Compound; Symmetry; Case; Method; Remark; Result; measured
CrMnSe2Br; Pnma; -; r2SCAN; -; "density ρ 5.06 g/cm^3; energy relative to competing phases 83 meV atom⁻¹; atomization energy per atom 3.54 eV/atom"; -
BN; P-6m2; -1.5% biaxial strain in the (0001) plane; LDA; -; mean atomic volume 8 Å³/atom; unstrained BN (F-43m): volume = 5.91 Å³/atom (diffraction)
CaLa5In2 intermetallic; I4/mmm; -; PBEsol; -; "density ρ 6.50 g/cm^3; DOS(EF) 1.15 per eV per atom"; -
NaCl (sodium chloride); -; at 8 GPa; PET-OMat-S (machine-learned potential); doubtful; "average lattice thermal conductivity at 300 K 14.89 W/(m·K); orientation-averaged phonon thermal conductivity at 300 K for isotopically pure material 15.23 W/(m·K)"; NaCl (rock salt, Fm-3m) at ambient pressure: thermal conductivity = 6.4 W/(m K) (298 K)
Y2AlSi2; Immm; -; PBEsol, quasi-harmonic to first order; -; "mean linear thermal expansivity at 300 K calculated with the PBEsol functional 10.5 10⁻⁶/K; average αL (PBEsol, 300–1000 K) 11.4 10⁻⁶/K; PBEsol Grüneisen parameter γ at 300 K 1.51; thermal pressure coefficient αK_T at 300 K (PBEsol) 2.88 MPa/K"; -
ZrH3 (zirconium trihydride); Pm-3n; -; r2SCAN; -; magnetization M 0.0 Bohr magnetons per atom; -
TaWGe2Si2; P4mm; -; PBEsol; -; "density of electronic states g(E) within roughly 0.2 eV on either side of the Fermi level 0.241 states/eV per atom; Hill-averaged shear modulus GH 157.6 GPa; isotropic Young's modulus in the Voigt–Reuss–Hill (VRH) scheme 372.0 GPa; elastic tensor component C11 325.4 GPa; elastic tensor component C12 141.2 GPa; elastic tensor component C13 97.51 GPa"; -
CeCo3P2 (cerium cobalt phosphide); Pmm2; -; r2SCAN; the magnetic order is undecided; "largest site-resolved magnetic moment 1.97 Bohr magnetons; saturation magnetisation μ_0M_s 0.22 T; absolute DOS spin polarization at EF 3 %"; -
VBr3 (vanadium(III) bromide); C2/c; -; r²SCAN+U+rVV10; -; "density ρ 4.27 g/cm^3; energy relative to competing phases 30 meV atom⁻¹"; VBr3 (BiI3 type, R-3): density = 4.2 g/cm³ (298 K, pycnometer)
tetragonal YOF; P4/nmm; -; the Bethe-Salpeter equation (on r²SCAN's bands); -; "Eb^BSE (lowest singlet exciton) 1.258 eV; splitting between the lowest singlet and the lowest bright exciton 233 meV; total oscillator strength f_tot of the first bright exciton 3.05 per nm³; oscillator strength of the first bright exciton along its strongest polarization direction 4.6 per nm³; E(S1) − E(T1) 267.2 meV"; -
Mn2CrGa intermetallic; Fm-3m; -; PBEsol; -; mean atomic volume 11 Å³/atom; -
Ac2CoScO6; R-3; no spin; r²SCAN+U; -; calculated lowest direct bandgap 3.16 eV; -
Ga3P2As; P3m1; -; PBEsol; -; mean atomic volume 21 Å³/atom; -
Al2K2Sb2O7; P-3m1; -; r²SCAN with independent particles and HSE06's gap, where absorption reaches 1 per μm; by direct transitions alone, 0.25 eV above the indirect gap; E(α = 1 μm⁻¹) 4.77 eV; -
BeCrO4 (beryllium chromate); I-4; -; r2SCAN; -; "maximum eigenvalue of the hole effective-mass tensor 7.26 m₀; hole density-of-states effective mass 10.45 m₀; VB1–VB2 splitting at the VBM 0.00 eV; smallest energy separation to the next band among states near the valence band maximum 0.00 eV"; -
Li8SiO6; Cm; -; HSE06; -; calculated bandgap 6.3 eV; -